rock-salt SrO: calculated and measured properties

Highest zone-center phonon (calculated without LO-TO splitting). Calculations give 191 cm⁻¹ with DFT (PBE), 219.5 cm⁻¹ with r2SCAN+D3(BJ)-ATM, 211 cm⁻¹ with rev-vdW-DF2, 213 cm⁻¹ with vdW-DF3-opt2, 224 cm⁻¹ with r2SCAN0, 206 cm⁻¹ with DFT (PBEsol), 193.6 cm⁻¹ with SevenNet-0 (machine-learned potential), 213 cm⁻¹ with optB88-vdW, 209 cm⁻¹ with PBE0, 214.2 cm⁻¹ with r2SCAN meta-GGA, 222 cm⁻¹ with r2SCAN+rVV10, 172 cm⁻¹ with RPBE, 218.2 cm⁻¹ with DFT-LDA and 207 cm⁻¹ with HSE06 hybrid DFT. Measurements give 224 cm⁻¹, 227 cm⁻¹ (infrared dielectric response) and 224.2 cm⁻¹ (TO mode).

Electron mass. Calculations give 0.533 m_e with TASK, 0.508 m_e with r2SCAN+D3(BJ), 0.525 m_e with revPBE+D3(BJ), 0.516 m_e with r2SCAN meta-GGA, 0.51 m_e with rev-vdW-DF2, 0.496 m_e with PBEsol+D3(BJ), 0.52 m_e with HSE06 with spin-orbit coupling where it matters, over all directions, 0.502 m_e with HSE06 hybrid DFT, 0.507 m_e with PBE+D3, 0.499 m_e with DFT (PBEsol), 0.501 m_e with DFT-LDA, 0.515 m_e with rSCAN, 0.521 m_e with DFT (PBE) and 0.51 m_e with MVS. Measurements give 0.77 m_e (polaron, Hall mobility).

Melting point. Calculations give 2676 K with r2SCAN meta-GGA. In the lab it is 2665 °C, or 2938 K (B1), 2532 °C, or 2805 K (cubic) and 2804 K (handbook value).

Static dielectric constant. Calculations give 15.6 with HSE06+D3, 16.4 with r2SCAN+D3, 19.21 with DFT (PBEsol), 17.4 with PBE0, 16.72 with r2SCAN+D4, 20.51 with AM05, 22.8 with revPBE, 16.48 with r2SCAN+D3(BJ)-ATM, 16.97 with r2SCAN meta-GGA, 17.7 with HSE06 hybrid DFT, 20.31 with DFT (PBE), 16.3 with r2SCANh, 15.3 with r2SCAN0 and 18.24 with DFT-LDA. In the lab it is 13, 13.3 (273 K, dielectric measurement at 2 MHz) and 13.1 (rocksalt).

TO phonon. Calculations give 213 cm⁻¹ with optB88-vdW, 206 cm⁻¹ with revTPSS, 211 cm⁻¹ with PET-MAD, harmonic, on a structure that the potential relaxed and DFT didn't, 197 cm⁻¹ with PET-OMat, harmonic, on a structure that the potential relaxed and DFT didn't, 207 cm⁻¹ with HSE06 hybrid DFT, 213 cm⁻¹ with vdW-DF-cx, 189 cm⁻¹ with DFT (PBE), 230 cm⁻¹ with HSE06+D3, 216 cm⁻¹ with DFT-LDA, 222 cm⁻¹ with r2SCAN+rVV10, 214 cm⁻¹ with r2SCAN meta-GGA, 209 cm⁻¹ with PBE0, 221 cm⁻¹ with r2SCAN+D3 and 235 cm⁻¹ with SCAN. Experiment gives 227 cm⁻¹.

Grüneisen parameter at 300 K. Calculations give 1.64 with first-order quasi-harmonic phonons in HSE06 (with r2SCAN's k-mesh correction), 1.588 with r2SCAN meta-GGA, 1.513 with PET-OMAD-S (machine-learned potential), 1.7 with DFT (PBE), 1.58 with r2SCAN, quasi-harmonic to first order, 1.558 with DFT-LDA and 1.639 with DFT (PBEsol). Measurements give 1.733 (rock salt, 296 K, thermodynamic, from expansion, bulk modulus and heat capacity), 1.743 (rock salt, 298 K, thermodynamic, from expansion, bulk modulus and heat capacity), 1.74 and 1.68 (NaCl structure, thermodynamic).

Transverse speed of sound. Calculations give 3.44 km/s with B3PW91, 3.482 km/s with DFT-LDA, 3.46 km/s with r2SCAN, from the elastic constants, 3.575 km/s with PBEsol+D3(BJ), 3.304 km/s with PET-OMAD-S (machine-learned potential), 3.502 km/s with r2SCAN+D3(BJ), 3.44 km/s with HSE06 hybrid DFT, 3.36 km/s with DFT (PBE), 3.387 km/s with SevenNet-l3i5+D3(BJ) (machine-learned potential), 3.482 km/s with MACE-MPA-0+D3(BJ) (machine-learned potential), 3.42 km/s with DFT (PBEsol), 3.428 km/s with PBE+D3(BJ), 3.469 km/s with r2SCAN meta-GGA and 3.428 km/s with optPBE-vdW. Measurements give 3.43 km/s (rock salt, polycrystal).

Direct gap. Calculations give 4.88 eV with HSE06 hybrid DFT, 3.46 eV with revPBE, 5.13 eV with GW (G₀W₀@PBEsol), 5.84 eV with PBE0@PBE, 5.00 eV with mBJ, 5.81 eV with an optimally tuned hybrid with spin-orbit coupling, on the r2SCAN structure, 5.63 eV with PBE0, 3.41 eV with DFT (PBE), 3.88 eV with r2SCAN meta-GGA, 5.78 eV with GW (G₀W₀@HSE06), 3.17 eV with DFT-LDA, 3.23 eV with PBEsol+D3, 5.33 eV with B3LYP and 5.04 eV with GW (G₀W₀@PBE). In the lab it is 5.79 eV (smallest direct gap, NaCl type, single crystal, 2 K, direct gap at X point) and 5.79 eV (smallest direct gap, at X, at an unstated temperature, by optical measurements, on a single crystal).

Longitudinal speed of sound. Calculations give 5.868 km/s with MACE-MPA-0+D3(BJ) (machine-learned potential), 5.758 km/s with PBE+D3, 5.955 km/s with r2SCAN+rVV10, 5.997 km/s with DFT-LDA, 5.902 km/s with r2SCAN meta-GGA, 5.673 km/s with PET-OMat-S (machine-learned potential), 5.702 km/s with SevenNet-l3i5+D3(BJ) (machine-learned potential), 6.049 km/s with PBEsol+D3(BJ), 5.102 km/s with rigid-ion Morse (force field), 5.834 km/s with DFT (PBEsol), 5.641 km/s with PET-OMAD-S (machine-learned potential), 5.797 km/s with optPBE-vdW, 5.802 km/s with PBE+D3(BJ) and 5.689 km/s with DFT (PBE). Measurements give 5.77 km/s (rock salt, polycrystal) and 5.771 km/s (rock salt, single crystal, 298 K, Hill average from single-crystal constants, ultrasonic pulse).

Heat capacity at 300 K. Calculations give 46 J/(K mol SrO) with PET-OMAD-S (machine-learned potential), 45.6 J/(K mol SrO) with r2SCAN, quasi-harmonic to first order, at constant pressure, with the electrons' part, if any, 45.8 J/(K mol SrO) with first-order quasi-harmonic phonons in HSE06 (with r2SCAN's k-mesh correction), 45.48 J/(K mol SrO) with r2SCAN meta-GGA, 45.76 J/(K mol SrO) with DFT (PBEsol), 45.28 J/(K mol SrO) with DFT-LDA and 46.24 J/(K mol SrO) with DFT (PBE). Experiment gives 45 J/(mol K) (heat capacity, 298 K).